Computed values

crystal	symmetry	system	experiment	theory	remark	result
Au4SiBi	Cmcm, orthorhombic	-	-	DFT-r2SCAN	-	product of resistivity and electron mean free path along the least favourable axis 25.5 ×10⁻¹⁶ Ω m²
BaSiSe3	P21/c	-	-	r2SCAN+rVV10	-	electron DOS mass m_de 5.7 mₑ; effective density of states in the conduction band at 300 K 3.4e+20 per cm³; spacing of the two lowest CBs 0.00 eV; effective mass (holes) 2.2 mₑ; density-of-states mass m_d* for holes 2.1 mₑ; effective valence band density of states (300 K) 7.5e+19 per cm³
FeV6Sb3O24	R3	-	-	r2SCAN+U	-	formation energy relative to the convex hull 0.0 meV/atom; crystallographic density D_x 3.47 g/cm^3; ΔE_f with SOC -2.051 eV/atom
Rb2CuTaTe4	Fddd, orthorhombic	-	-	r2SCAN+rVV10	-	formation energy relative to the convex hull 7 meV/atom; energy of cohesion 3.76 eV/atom; crystallographic density D_x 5.33 g/cm^3; ΔE_f with SOC -0.742 eV/atom
(001)-oriented MgCuP surface	P4/nmm, tetragonal	12.2 Å film	-	DFT (LDA)	-	CBM depth below vacuum 3.23 eV
Ba5Ta4O15	P-3m1	Cu substituting for Ta (3-fold site), 1 in 4	undoped Ba5Ta4O15 (P-3m1): band gap = 4.5 eV (powder, diffuse reflectance)	DFT-r2SCAN	-	calculated widest band gap in the vicinity of the Fermi level 2.875 eV; calculated E_gap (HOMO-LUMO) 0.407 eV
melt-quenched amorphous Al29Hf4.6Si4.6O61.8	-	-	-	r2SCAN+rVV10	a learned potential made the glass	mean Born effective charge of aluminum 2.83 e; mean Born effective charge of hafnium 4.49 e; mean Born effective charge of oxygen -1.90 e; mean Born effective charge of silicon 3.27 e
AmBrCl	Pnma, orthorhombic	-	-	r2SCAN+rVV10	-	unsigned on-site spin magnetic moment (Am, w/ SOC) 6.42 Bohr magnetons; net μ_spin (SOC) 6.87 μB per formula unit
C10H16CuIN4S2	C2/c, monoclinic	-	-	r2SCAN+rVV10	-	formation energy relative to the convex hull 179 meV/atom; energy of cohesion 4.38 eV/atom; crystallographic density D_x 1.97 g/cm^3; ΔE_f with SOC -0.101 eV/atom
Hf5Ge3	P6_3/mcm, hexagonal	-1% biaxial strain in the (0001) plane	-	DFT-PBEsol	-	average DOS within approximately ±0.4 eV of the Fermi level 0.499 states/eV per atom; strain-induced change in total energy 4.508 meV/atom; half-trace of the in-plane stress tensor (compression negative) -3.799 GPa
La3Pt2Cu4	C2/m, monoclinic	-	-	DFT-r2SCAN	-	interband part of Im ε(ω) at a photon energy of 0.5 eV 53; interband part of Im ε(ω) at a photon energy of 0.75 eV 42; interband part of Im ε(ω) at a photon energy of 1 eV 36; interband part of Im ε(ω) at a photon energy of 1.25 eV 27; interband part of Im ε(ω) at a photon energy of 1.5 eV 18; interband part of Im ε(ω) at a photon energy of 2 eV 9.8
Ni3P	I-4	-	bulk modulus = 195 GPa (schreibersite, 298 K, isothermal, third-order Birch-Murnaghan fit, powder and single-crystal data, synchrotron XRD compression)	RPBE	-	incompressibility 186 GPa
AuNbS3	P2_1/m, monoclinic	2D sheet, 2 layers	-	rVV10	-	cleavage energy E_cl 0.47 J/m²
Li4Be3(PO4)3Br sodalite	-	at 300 K	-	DFT-r2SCAN	-	cubic force at classical thermal amplitudes (% of harmonic) 14; 4ph percentage of the scattering rate of heat-carrying modes 6; coherences' conductivity κ_C as a percentage of total lattice thermal conductivity 6
LiBaAl3N4	I4_1/a, tetragonal	-	-	DFT-HSE06	-	calculated minimum direct band gap 3.83 eV
Ba2MnInS5	Cmc21	-	-	r2SCAN+rVV10	-	formation energy relative to the convex hull 83 meV/atom; energy of cohesion 4.43 eV/atom; crystallographic density D_x 4.46 g/cm^3
Rb2Cu2TiS4	P4_2/mcm, tetragonal	copper vacancy, in the growth that favours it most	-	r2SCAN with HSE06 band edges	-	defect formation enthalpy with the Fermi energy at midgap 0.10 eV
NaCuMnTe2	P3m1, trigonal	-	-	r2SCAN+rVV10	-	electron eff. mass (ab plane) 1.6 mₑ; m_e*[001] 4.2 mₑ
(010)-oriented CsOH·2H2O surface	Pca2_1, orthorhombic	O-terminated, with H beneath, from the bulk band edges	-	DFT-HSE06	-	surface ionization potential 6.79 eV
Ga4S4TeSe	Imm2, orthorhombic	-	-	PET-OMAD-S (machine-learned potential)	-	transverse wave speed c_T in a polycrystalline solid 2.256 km s⁻¹; Debye characteristic temperature from elastic data 254.1 K
CaLaCrSnO6	Pc, monoclinic	-	-	r2SCAN+U	-	magnetic moment per atom 0.30 μ_B/atom
Na3AlF6	P2_1/c, monoclinic	-	-	DFT-r2SCAN	-	constant-volume specific heat capacity at 298 K 0.988 kJ/(kg K)
melt-quenched amorphous germanium-antimony-selenium (25 at.% Ge, 16 at.% Sb and 59 at.% Se)	-	-	-	r2SCAN+rVV10	a learned potential made the glass; its conductivities tend to be high	Cahill-Watson-Pohl minimum thermal conductivity at T = 300 K 0.29 W m⁻¹ K⁻¹; high-temperature minimum thermal conductivity (Cahill model) 0.29 W m⁻¹ K⁻¹; v_L 2.37 km s⁻¹; shear sound velocity 1.31 km s⁻¹
Ga3Al3Sb2PAs3	Cm, monoclinic	-3% uniaxial strain along [100]	-	SCAN	-	calculated E_g (direct) 1.192 eV